DFT results

ordered Mg0.5Zn0.5Te in R3m
functional: PBEsol
volume: 30.6 Å³ per atom

hcp silver in P63/mmc
functional: SCC-DFTB (tight binding)
volume: 19.3 Å³ per atom
experiment: volume = 17.81 Å³/atom (diffraction)

LaNi4Si in Cmmm
functional: PBE
net moment: 0.00 μB per atom

RbEuCu2Se4 in P4mm
functional: r2SCAN
density: 6.10 g/cm³
energy above competing phases: 71 meV/atom
cohesive energy: 3.55 eV/atom
states at Fermi level: 0.56 per eV per atom

1T-nickel ditelluride
functional: PBEsol
volume: 21.8 Å³ per atom
experiment: volume = 22.94 Å³/atom (diffraction)

ScZrCu2 in P4/mmm
functional: r2SCAN
density: 6.38 g/cm³
energy above competing phases: 36 meV/atom
cohesive energy: 4.56 eV/atom
states at Fermi level: 0.69 per eV per atom

CaCdO2 in I41/amd
functional: HSE06
energy of formation: -2.04 eV per atom

Mg3NF3 in Pm-3m
functional: HSE06@PBE
theoretical smallest direct gap: 5.247 eV

Mo2CH in R-3m
functional: r2SCAN
bulk modulus: 309 GPa

Ni in Fm-3m
functional: PBEsol
elastic Debye temperature: 522.4 K
experiment: Debye temperature = 390 K (bulk value)

Y3Pa2Ir3 in P63/mcm
functional: r2SCAN
net moment: 0.00 μB per atom

Ge_(1−x)Si_x (x = 10%) doped with 10^15.2 cm⁻³ Ga and grown at 425 °C
functional: VASP (PBEsol with hybrid band edges)
log10 of the holes per cm³: 15.20
acceptor level: 0.0117 eV